First-principles data

Calculations on Cu5Fe3S6Cl2 (space group P-4m2) with r²SCAN yield a density of 4.22 g cm⁻³, an energy above the lowest-energy combination of other phases of 13 meV/atom and a cohesive energy (E_coh) of 3.92 eV/atom.

With GGA-PBE, we obtain for cubic rhenium trioxide (uniaxially strained by -1.5% along [110]) an average Fermi velocity of 8.722 10⁵ m/s.

With GGA-PBEsol, we obtain for wurtzite ZnO (space group P63mc) (+1.5% biaxial strain in the (0001) plane) a hole effective mass mh* harmonically averaged over directions of 0.402 m_e, a strain energy Es of 2.838 meV/atom and an average in-plane normal stress (+ tensile, − compressive) of 3.135 GPa. In the lab, unstrained ZnO (wurtzite, P63mc) shows a hole mass of 0.59 m_e.

With GGA-PBEsol, we obtain for beryllium sulfate (space group I4̄) a single-crystal elastic constant C33 of 93.63 GPa, a single-crystal elastic constant C44 of 34.21 GPa, a Poisson's ratio (Voigt–Reuss–Hill average) of 0.118, a longitudinal acoustic velocity (polycrystalline average) of 5.582 km/s, a polycrystalline transverse sound velocity of 3.673 km/s and a Debye temperature from elastic wave velocities of 526.0 K.

With r²SCAN, we obtain for Eu1 O6 Sb1 Ti1 (space group P312) (remark: the magnetic order is undecided) a largest local moment of 5.97 μ_B, a magnetisation μ0M of 0.60 T and a min(E_non-FM) − EFM of 1 meV per magnetic atom.

With HSE, we obtain for Br6 Cs2 K1 Y1 (space group Fm3̄m) a calculated Eg (direct) of 5.59 eV.

Calculations on Ag1 Li1 Mg1 Sn1 (space group F4̄3m) with PET-OMAD-S (machine-learned potential) yield a GH of 13.44 GPa, a Young's modulus E in the Hill approximation of 37.33 GPa, a single-crystal elastic constant C11 of 56.63 GPa, a single-crystal elastic constant C12 of 55.37 GPa, a single-crystal elastic constant C44 of 41.82 GPa and a Poisson's ratio (Voigt–Reuss–Hill average) of 0.389.

With B3LYP, we obtain for K2NiF4-type strontium orthostannate (space group I4/mmm) a calculated Eg (direct) of 4.97 eV, a calculated Eg (with SOC) of 4.60 eV and a density of 5.59 g cm⁻³. Experimentally, Sr2SnO4 (Cmce) has an optical gap of 4.6 eV (roughly, at an unstated temperature, by optical absorption).

With GGA-PBE, we obtain for ordered Sr₀.₅Ca₀.₅Pt (space group Cmcm) a V/N of 25 A^3/atom.

Calculations on hexagonal close-packed ruthenium (at p = 9 GPa) with GGA-PBEsol yield a single-crystal elastic constant C13 of 223.8 GPa, a single-crystal elastic constant C33 of 776.7 GPa, a single-crystal elastic constant C44 of 222.7 GPa, a Poisson's ratio (Voigt–Reuss–Hill average) of 0.254, a longitudinal acoustic velocity (polycrystalline average) of 7.381 km/s and a polycrystalline transverse sound velocity of 4.241 km/s. In experiments on Ru (P63/mmc) at ambient pressure, the C33 is 640.5 GPa, the longitudinal speed of sound is 6530 m/s and the transverse speed of sound is 3668 m/s (polycrystal, 293 K). In experiments on Ru (hcp, P63/mmc) at ambient pressure, the C13 is 168.2 GPa (single crystal, 298 K, adiabatic) and the Poisson's ratio is 0.25 (298 K, annealed). In experiments on Ru (hexagonal, P63/mmc) at ambient pressure, the C44 is 189.2 GPa (single crystal, 293 K, ultrasonic).

Calculations on neutral P on the Zn site (PZn) in chalcopyrite zinc silicon phosphide (calculated in a cell of 32 atoms) with LDA yield an average outward displacement of the defect's nearest neighbors of 0.038 Å and a largest atomic shift in the host crystal of 0.053 Å.

Calculations on Li8Ca3MgF16 (space group Pmm2) with r²SCAN yield a V/N of 10 A^3/atom.

Calculations on C3 Fe1 K1 N3 (space group R3̄m) with r²SCAN yield a density of 2.36 g cm⁻³, an energy above the lowest-energy combination of other phases of 63 meV/atom and a cohesive energy (E_coh) of 5.50 eV/atom.

Calculations on cubic boron phosphide with GGA-PBEsol yield a mean phonon thermal conductivity κph at a temperature of 300 K of 503.8 W/mK and an isotopically pure lattice thermal conductivity κ_pure at 300 K, averaged over x, y and z of 563.7 W/mK. Experimentally, BP (F-43m) has a thermal conductivity of 4.6 W/(cm K), or 460 W/(m K) (zincblende).

With the Bethe-Salpeter equation (on r2SCAN's bands), we obtain for antimony oxychloride (space group C2/m) an Eb^BSE (lowest singlet exciton) of 0.316 eV and an energy of the first bright exciton relative to the lowest singlet exciton of 0.000 meV.

Calculations on NaBiTe2O8 (space group C2) with GGA-PBEsol yield a ΔEf of -1.2 eV/atom.